Calculated properties

We ran DFT-HSE06 on GaAl3Sb3As (space group #6) and found that its theoretical Eg (direct) is 0.923 eV.

We ran DFT-HSE06 on stannite Ag2ZnSnTe4 and found that its theoretical Eg (direct) is 0.398 eV and its hole effective mass (harmonic mean over directions) is 0.140 m₀.

We ran DFT-PBEsol on half-Heusler TiPtGe (+2.4% biaxial strain in the (110) plane, other dimensions held) and found that its theoretical Eg (direct) is 1.607 eV.

When TeO2 (space group C2) (at 3 GPa) is calculated with DFT-HSE06, the theoretical Eg (direct) is 4.213 eV. As measured, TeO2 (alpha-TeO2 (paratellurite), P41212) at ambient pressure has a smallest direct gap of 3.79 eV (powder, diffuse reflectance spectroscopy).

We ran DFT-HSE06 on CdSnS2 (space group C2/m) and found that its theoretical Eg (direct) is 1.150 eV.

When CuGa3P2S2 (space group #115) is calculated with r2SCAN+D3(BJ)-ATM, the theoretical Eg (direct) is 1.123 eV.

We ran DFT-r2SCAN on Ag2CuAsS4 (space group #121) and found that its theoretical Eg (direct) is 0.316 eV.

We ran DFT-HSE06 on Mg2Cd3SSe4 (space group #160) and found that its theoretical Eg (direct) is 2.018 eV.

We ran revPBE0 on rutile GeO2 (space group #136) (+1.6% uniaxial strain along [001], other dimensions held) and found that its theoretical Eg (direct) is 4.159 eV. Experiment gives unstrained GeO2 (rutile, P42/mnm) a band gap of 4.68 eV.

We ran DFT-HSE06 on Ga5P3Sb2 (space group R3m) and found that its theoretical Eg (direct) is 0.269 eV.

We ran MS-PBEl on ScNbSe4 (space group #12) and found that its theoretical Eg (direct) is 0.744 eV.

When CdAlPSe (space group #160) (on the lattice of ZnAlPSe) is calculated with TPSS, the theoretical Eg (direct) is 2.234 eV.

When akimotoite (MgSiO3) (space group #148) (+3% biaxial strain in the (11-20) plane) is calculated with B3LYP, the theoretical Eg (direct) is 8.008 eV and the median optical excitation energy is 15.40 eV. Experimentally, unstrained MgSiO3 (enstatite, Pbca) has a band gap of 8.8 eV (300 K, normal-incidence specular reflectance).

When Ag2TeI4 (space group #87) (-0.8% biaxial strain in the (100) plane) is calculated with WC, the theoretical Eg (direct) is 1.547 eV.

When CuGaSi2O6 (space group R3) (-2% biaxial strain in the (0001) plane) is calculated with rSCAN, the theoretical Eg (direct) is 1.042 eV.

When KTlAu4Nb2S8 (space group #6) is calculated with DFT-HSE06, the theoretical Eg (direct) is 2.226 eV and the hole effective mass (harmonic mean over directions) is 0.965 m₀.

We ran DD-r2SCANH on ordered Sn0.5Si0.5O2 (space group #82) (+3% biaxial strain in the (001) plane) and found that its theoretical Eg (direct) is 7.983 eV.

We ran HSEsol on the (110) surface of B2CS (space group I-42d) (8.8 Å film) and found that its theoretical Eg (direct) is 2.176 eV.

We ran DFT-r2SCAN on MgB4 (space group #62) and found that its theoretical Eg (direct) is 0.870 eV.

When W2CrSe4Te2 (space group P3m1) is calculated with HSE03, the theoretical Eg (direct) is 1.010 eV.

When InGa3PSb2As (space group #25) (-3% uniaxial strain along [001], other dimensions held) is calculated with DFT (LDA) (remark: doubtful: the gap is so narrow that the bands may be crossed or inverted), the theoretical Eg (direct) is 0.027 eV.

We ran HISS on a (11-20) slab of HgZn2S3 (space group #156) (7.8 Å film) and found that its theoretical Eg (direct) is 3.060 eV.

We ran DFT-HSE06 on SrCoO6Br (space group #149) (+0.5% uniaxial strain along [0001]) and found that its theoretical Eg (direct) is 3.124 eV.

We ran GW (G₀W₀@r2SCAN) on Sr2Hf2ZrO8 (space group #12) (on the lattice of Ba2Hf2ZrO8) and found that its theoretical Eg (direct) is 6.198 eV.

When Hf2N2O (space group #139) is calculated with DFT-HSE06, the theoretical Eg (direct) is 3.362 eV.

We ran r2SCAN+SOC on Y2Se3 (space group #167) and found that its theoretical Eg (direct) is 2.500 eV.

We ran evGW0@PBEsol on Cs2InBiI6 (space group #225) (+3% biaxial strain in the (111) plane, other dimensions held) and found that its theoretical Eg (direct) is 1.363 eV.

When delafossite ScCuO2 (space group #166) (-0.8% uniaxial strain along [1-100]) is calculated with DFT-HSE06, the theoretical Eg (direct) is 3.642 eV. Experiment gives unstrained ScCuO2 (3-layer polytype, R-3m) an optical gap of 3.88 eV (powder, UV-vis absorption spectra).

We ran DD-r2SCANH on LaBi2O4Br (space group #123) (-0.8% uniaxial strain along [100]) and found that its theoretical Eg (direct) is 3.407 eV.

We ran GW (G₀W₀@r2SCAN) on SnZnSe2 (space group #186) and found that its theoretical Eg (direct) is 1.345 eV.

We ran DFT-HSE06 on AlB3N4 (space group P-4m2) (at 12 GPa) and found that its theoretical Eg (direct) is 4.935 eV.

We ran DFT-HSE06 on Ba2CuO2F (space group #166) (-1% biaxial strain in the (0001) plane) and found that its theoretical Eg (direct) is 3.940 eV.